Simulation summary

Crystal  Symmetry  System  experiment  Functional  Remark  Result
BaCu2ThSe4  C2/m  gap: HSE06, wavelength: 589, thickness: 500  -  r2SCAN+rVV10  -  calculated Kane energy E_P of the lowest direct interband transition 0.00 eV
monoclinic WP2  C2/m  -  density = 9.3 g/cm³ (α)  DFT (r2SCAN)  -  density ρ 9.26 g/cm3; energy relative to competing phases 21 meV atom⁻¹; cohesive energy of the solid 5.30 eV atom⁻¹; DOS at E_F 0.25 per eV per atom
hexagonal Na5AuAs2  P63/mmc  -  -  DFT (r2SCAN)  -  density ρ 3.86 g/cm3; energy relative to competing phases 2 meV atom⁻¹; cohesive energy of the solid 2.39 eV atom⁻¹
TiO2  P2/m  -  TiO2 (anatase, I41/amd): smallest direct gap = 3.98 eV (experiment quoted from earlier work)  DFT (r2SCAN)  -  calculated min. direct gap 2.31 eV
GdOsH8  I4mm  element: H  -  PBEsol, harmonic  -  minimum PBEsol ω_opt at Γ (< 0 if imaginary) 118 cm^-1; PBEsol maximum zone-center phonon frequency without the nonanalytic term 1950 cm^-1; lowest cell-doubling zone-boundary phonon frequency from PBEsol (imaginary frequencies given as negative) -28 cm^-1; PBEsol frequency of the most unstable phonon mode (negative, or 0 if no mode is unstable) -28 cm^-1; maximum lattice vibrational frequency at the PBEsol level 1952 cm^-1
Cd3ZnSe2Te2  Cm  -1% uniaxial strain along [001]  -  DFT-PBEsol  -  calculated minimum direct band gap 0.404 eV
monoclinic Sb4SeTe5  C2/m  nanosheet, 1 monolayer  -  r2SCAN+D3(BJ)  -  energy of cleavage 0.33 J/m²
Ag  -  -  plasma energy = 8.9 eV (Drude fit to optical data)  DFT-PBE  -  average Fermi velocity 14.18 10⁵ m/s; orientationally averaged unscreened plasma frequency 9.234 eV; mean ρ_0 × λ over crystal directions 8.337 10⁻¹⁶ Ω m²
tetragonal SnSi3  P-4m2  -  -  DFT-PBEsol  -  volume per atom 23.2 Å^3/atom
hexagonal LuY3ZrIn3  P-6c2  -  -  DFT (r2SCAN)  -  maximum magnetic moment on an individual atom 0.44 μB; magnetisation μ_0M 0.02 T; absolute DOS spin polarization at E_F 6 %; ferromagnetic stabilization energy relative to the lowest competing magnetic order 4.3 meV per magnetic atom
rhombohedral Li4ThGe2  R-3m  temperature: 300, doping: 20  -  DFT (r2SCAN)  -  electron m*_cond at n = 10²⁰ cm⁻³ and 300 K 0.36 m_e; complexity factor N_v*K* at an electron doping level of 10²⁰ cm⁻³ and T = 300 K 4.6; conductivity effective mass at a hole concentration of 10²⁰ cm⁻³ and 300 K 0.47 m_e; Fermi surface complexity factor at room temperature for a hole concentration of 10²⁰ cm⁻³ 3.2; two-signed thermopower at room temperature 2 uV/K
tetragonal GaHfTe  P4/nmm  -  -  the learned potential PET-MAD, at its own relaxed structure and not DFT's  -  volume after relaxation with a machine learning potential 21.27 Å^3/atom; MLIP formation energy (MLIP-relaxed structures) -0.673 eV atom⁻¹; ΔE_MLIP vs. competing phases (all phases MLIP-relaxed) 79 meV atom⁻¹
alpha-MoB2  -  at 20 gigapascals  MoB2 (hexagonal, P6/mmm) at ambient pressure: band gap = 0 eV (metallic, no gap)  DFT (LDA)  -  calculated electronic band gap 0.00 eV
orthorhombic Na5Mn6Sb4As2  Cmm2  -  -  DFT (r2SCAN)  -  density ρ 4.38 g/cm3; energy relative to competing phases 50 meV atom⁻¹; cohesive energy of the solid 2.88 eV atom⁻¹; DOS at E_F 0.29 per eV per atom
rhombohedral NaSn2(AsO4)3  R-3c  element: Sn  -  a learned potential, harmonic, on a structure that the potential relaxed and DFT didn't  -  minimum optical mode frequency at Γ from a machine-learning force field (MLFF, imaginary modes negative) -70 cm^-1; maximum phonon frequency at Γ from a machine-learned interatomic potential (no NAC) 1054 cm^-1; MLIP-predicted frequency of the softest cell-doubling mode (negative for an unstable mode) -33 cm^-1; imaginary soft-mode frequency from an ML potential (most negative value, 0 if none) -70 cm^-1; highest phonon wavenumber calculated with a machine-learning force field 1084 cm^-1
antifluorite Li2Se  -  under biaxial strain of -2% in the (111) plane  -  GW (G₀W₀@PBE)  -  calculated electronic band gap 4.44 eV
tetragonal Th3Si2  P4/mbm  -  -  DFT (r2SCAN)  -  α_sol (flat surface) 36 %; plasmonic FOM (−Re ε/Im ε) at 633 nm 0.33; reflectance at 633 nm 65 %; variation of reflectance R with polarisation at 633 nm 1 points; ratio of the second-largest to the largest principal plasma energy 1
rhombohedral BaTiO3  -  uniaxial [0001] strain of +3%  unstrained BaTiO3 (P4mm): smallest direct gap = 3.05 eV (298 K, optical absorption)  hybrid DFT (HSE06)  -  calculated minimum direct band gap 4.323 eV
monoclinic PbB26O40  C2  -  -  hybrid DFT (HSE06)  -  calculated min. direct gap 5.64 eV; calculated E_g (with SOC) 4.47 eV; density ρ 2.38 g/cm3
orthorhombic CaSnO2(OH)2  Fdd2  -  -  r2SCAN+rVV10  -  density ρ 4.58 g/cm3; cohesive energy of the solid 4.74 eV atom⁻¹
orthorhombic NaAlTe2  Fdd2  -  -  r2SCAN+rVV10  -  density ρ 4.02 g/cm3; energy relative to competing phases 6 meV atom⁻¹; cohesive energy of the solid 3.28 eV atom⁻¹
ZnSbAs  I212121  -  -  hybrid DFT (HSE06)  -  net magnetic moment μ 0.00 μ_B/atom
monoclinic SeS2  C2  +2% (010) biaxial strain, out-of-plane dimension fixed  -  DFT (LDA)  -  ΔE vs. the undeformed cell 4.312 meV atom⁻¹; average in-plane stress (tensile positive) 2.077 GPa
zinc-blende AlP  -  -  band gap = 2.5 eV (sphalerite, 298 K)  DFT (LDA)  -  calculated electronic band gap 1.46 eV
rock-salt SnSb  Fm-3m  -  SnSb (phase not stated): linear thermal expansion coefficient = 15.8 10⁻⁶/K (298 K)  DFT-PBEsol  doubtful  average linear CTE at room temperature 16.87 ppm/K
trigonal MnInZrF9  P3m1  -  -  DFT (r2SCAN)  -  maximum magnetic moment on an individual atom 4.16 μB; magnetisation μ_0M 0.00 T; ferromagnetic stabilization energy relative to the lowest competing magnetic order -2 meV per magnetic atom
Sr(IO3)2  P-3  -  -  r2SCAN+rVV10  -  exfoliation energy (E_exf) 47.2 meV/Å²; exfoliation energy without dispersion correction 30.6 meV/Å²
monoclinic Sr2CaSnS4  P2/m  -  -  DFT (r2SCAN)  -  net magnetic moment μ 0.00 μ_B/atom
orthorhombic ScNiSi  Pnma  -  -  DFT-PBE  -  net magnetic moment μ 0.00 μ_B/atom
LaRh3B2  P6/mmm  -  -  r2SCAN+rVV10  -  net magnetic moment μ 0.00 μ_B/atom
KBO2  Fd-3m  -  -  PET-OMat-S (machine-learned potential)  -  wavenumber of the lowest-lying optical phonon at the Brillouin zone centre (negative if imaginary) -132.8 cm^-1
trigonal Hf2CO  P-3m1  -  -  SevenNet-0 (machine-learned potential)  -  G_VRH 70.22 GPa; E_Hill 186.9 GPa; elastic modulus C11 311.5 GPa; elastic modulus C12 144.8 GPa; elastic modulus C13 116.8 GPa; elastic modulus C33 282.9 GPa